First-principles data

AuCu3-type YIn<sub>3</sub> (Pm-3m) by vdW-DF-C09 -> density of states within about 0.2 eV of the Fermi level 0.438 states/eV per atom, mean Fermi velocity 7.384 10⁵ m/s
WC-type NbN (P-6m2) by PBEsol -> density of states within about 0.2 eV of the Fermi level 0.118 states/eV per atom, Drude plasma energy (mean over directions) 1.660 eV, Drude plasma energy (in the basal plane) 1.778 eV, resistivity times mean free path, ρλ (mean over directions) 57.06 10⁻¹⁶ Ω m², resistivity times mean free path, ρλ (in the basal plane) 50.56 10⁻¹⁶ Ω m², resistivity times mean free path, ρλ (along c) 76.81 10⁻¹⁶ Ω m² [experiment: NbN (Fm-3m): plasma energy 7.17 eV (film, 295 K, Drude-Lorentz fit to published optical spectra), plasma energy 9.15 eV (film, Drude-Lorentz fit to a published dielectric function)]
NiCu<sub>5</sub> (010) surface (Cmmm), 15.9 Å film by PBEsol -> density of states within about 0.2 eV of the Fermi level 0.394 states/eV per atom
In, slab model of the (111) surface, about 9 Å thick by PBE (remark: doubtful) -> density of states within about 0.2 eV of the Fermi level 0.376 states/eV per atom
alpha-NiS (P63/mmc), at 10 GPa by r²SCAN -> density of states within about 0.2 eV of the Fermi level 0.586 states/eV per atom, mean Fermi velocity 3.633 10⁵ m/s, Drude plasma energy (mean over directions) 4.602 eV, Drude plasma energy (in the basal plane) 3.918 eV, Drude plasma energy (along c) 5.731 eV, resistivity times mean free path, ρλ (mean over directions) 11.04 10⁻¹⁶ Ω m²
hcp Hf (P63/mmc), +1.5% shear strain between [0001] and [11-20] by r²SCAN -> density of states within about 0.2 eV of the Fermi level 0.673 states/eV per atom, Drude plasma energy (mean over directions) 4.269 eV, resistivity times mean free path, ρλ (mean over directions) 14.09 10⁻¹⁶ Ω m², energy relative to the unstrained cell 0.928 meV/atom, shear stress 0.903 GPa
rock-salt LuBi by rSCAN -> density of states within about 0.2 eV of the Fermi level 0.117 states/eV per atom
TiTaCN (P3m1) by r²SCAN -> density of states within about 0.2 eV of the Fermi level 0.247 states/eV per atom, mean Fermi velocity 4.236 10⁵ m/s
WSi (Pm-3m), on the lattice of RuSi by PBE -> density of states within about 0.2 eV of the Fermi level 0.966 states/eV per atom, mean Fermi velocity 5.132 10⁵ m/s, Drude plasma energy (mean over directions) 9.062 eV, resistivity times mean free path, ρλ (mean over directions) 3.888 10⁻¹⁶ Ω m²
ZrNb (P2<sub>1</sub>/m) by PBE -> density of states within about 0.2 eV of the Fermi level 1.449 states/eV per atom
CuAu<sub>2</sub>In<sub>3</sub> (P3m1) by PBEsol (remark: doubtful) -> density of states within about 0.2 eV of the Fermi level 0.372 states/eV per atom
YPd<sub>2</sub>Si<sub>2</sub> (I4/mmm) by PBE -> density of states within about 0.2 eV of the Fermi level 0.493 states/eV per atom
ThCr2Si2-type BaRu<sub>2</sub>As<sub>2</sub> (101) surface (I4/mmm), 7.8 Å film by PBEsol -> density of states within about 0.2 eV of the Fermi level 0.955 states/eV per atom
CoNiSi<sub>4</sub> (101) surface (P4/mmm), 12.3 Å film by revPBE -> density of states within about 0.2 eV of the Fermi level 0.256 states/eV per atom
TiAgCuRu (P4mm), on the lattice of TiAgCuAl by PBEsol -> density of states within about 0.2 eV of the Fermi level 0.814 states/eV per atom, mean Fermi velocity 3.203 10⁵ m/s, Drude plasma energy (mean over directions) 4.780 eV, Drude plasma energy (in the basal plane) 5.315 eV, Drude plasma energy (along c) 3.472 eV, resistivity times mean free path, ρλ (mean over directions) 9.292 10⁻¹⁶ Ω m²
Ti<sub>2</sub>AlC MAX phase (P6<sub>3</sub>/mmc), -1.5% biaxial strain in the (0001) plane by WC -> density of states within about 0.2 eV of the Fermi level 0.357 states/eV per atom
CsIn (Fd-3m) by optB88-vdW (remark: doubtful) -> density of states within about 0.2 eV of the Fermi level 0.300 states/eV per atom
ScZrGa2Ge2 (Amm2), (010) surface, 5.8 Å film by r²SCAN+SOC (remark: doubtful) -> density of states within about 0.2 eV of the Fermi level 0.465 states/eV per atom
Na (Im-3m), at 2 GPa by revTPSS -> density of states within about 0.2 eV of the Fermi level 0.424 states/eV per atom, mean Fermi velocity 10.95 10⁵ m/s
CsCl-type ScRu, +0.5% biaxial strain in the (001) plane by r²SCAN -> density of states within about 0.2 eV of the Fermi level 0.802 states/eV per atom, mean Fermi velocity 5.842 10⁵ m/s, Drude plasma energy (mean over directions) 7.549 eV, Drude plasma energy (in the basal plane) 7.526 eV, Drude plasma energy (along c) 7.595 eV, resistivity times mean free path, ρλ (mean over directions) 6.561 10⁻¹⁶ Ω m²
WNi (Pm-3m) by PBEsol -> density of states within about 0.2 eV of the Fermi level 1.378 states/eV per atom, mean Fermi velocity 3.158 10⁵ m/s, Drude plasma energy (mean over directions) 6.411 eV, resistivity times mean free path, ρλ (mean over directions) 4.916 10⁻¹⁶ Ω m²
hcp Sc (P6<sub>3</sub>/mmc), at 6 GPa by PBEsol -> density of states within about 0.2 eV of the Fermi level 1.739 states/eV per atom, mean Fermi velocity 2.742 10⁵ m/s, shear modulus (Hill average) 39.89 GPa, Young's modulus (Hill average) 102.0 GPa, elastic constant C11 134.4 GPa, elastic constant C12 54.60 GPa [experiment: Sc (hcp, P63/mmc) at ambient pressure: C12 45.7 GPa (single crystal, 298 K); Sc (α, P63/mmc) at ambient pressure: Young's modulus 74.4 GPa (300 K); Sc (α, hcp, P63/mmc) at ambient pressure: shear modulus 29.4 GPa (300 K), C11 99.3 GPa (300 K)]
YCu (Pm-3m), on the lattice of YAg by PBEsol -> density of states within about 0.2 eV of the Fermi level 0.637 states/eV per atom, mean Fermi velocity 5.403 10⁵ m/s
VZr<sub>2</sub>CN<sub>2</sub> (P3m1), on the lattice of HfZr2CN2 by PBE -> density of states within about 0.2 eV of the Fermi level 0.495 states/eV per atom
fcc Pd by PBEsol+SOC -> density of states within about 0.2 eV of the Fermi level 2.057 states/eV per atom, mean Fermi velocity 2.923 10⁵ m/s
orthorhombic PtSi (Pnma) by optB86b-vdW -> density of states within about 0.2 eV of the Fermi level 0.231 states/eV per atom
CdAg (Pm-3m) by WC -> density of states within about 0.2 eV of the Fermi level 0.250 states/eV per atom, Drude plasma energy (mean over directions) 9.240 eV, resistivity times mean free path, ρλ (mean over directions) 8.869 10⁻¹⁶ Ω m²
D022 NbPd3 (I4/mmm), +2.4% shear strain between [001] and [110] by BLYP -> density of states within about 0.2 eV of the Fermi level 0.500 states/eV per atom, mean Fermi velocity 4.546 10⁵ m/s
TaC<sub>2</sub> (P6/mmm) by LDA -> density of states within about 0.2 eV of the Fermi level 0.449 states/eV per atom, mean Fermi velocity 7.955 10⁵ m/s, Drude plasma energy (mean over directions) 10.30 eV, Drude plasma energy (in the basal plane) 10.30 eV, Drude plasma energy (along c) 10.31 eV, resistivity times mean free path, ρλ (mean over directions) 4.311 10⁻¹⁶ Ω m²
NbTi<sub>3</sub>N<sub>4</sub> (Cmmm), on the lattice of HfTi3N4 by r²SCAN -> density of states within about 0.2 eV of the Fermi level 0.438 states/eV per atom
fcc Ir (Fm-3m), -1.5% biaxial strain in the (001) plane by PBEsol -> density of states within about 0.2 eV of the Fermi level 0.867 states/eV per atom, mean Fermi velocity 8.259 10⁵ m/s, Drude plasma energy (mean over directions) 10.97 eV, Drude plasma energy (in the basal plane) 10.89 eV, Drude plasma energy (along c) 11.14 eV, resistivity times mean free path, ρλ (mean over directions) 3.610 10⁻¹⁶ Ω m² [experiment: Ir (Fm-3m): product of resistivity and mean free path 3.8 10⁻¹⁶ Ω m² (film, 295 K, by Fuchs' model, Fuchs-Sondheimer fit of resistivity against thickness)]
Fe<sub>3</sub>CoB<sub>2</sub> (110) surface (Fmm2), 5.4 Å film by PBE -> density of states within about 0.2 eV of the Fermi level 0.795 states/eV per atom, spin polarisation near the Fermi level -43.36 %, largest spin moment on one atom 2.595 μB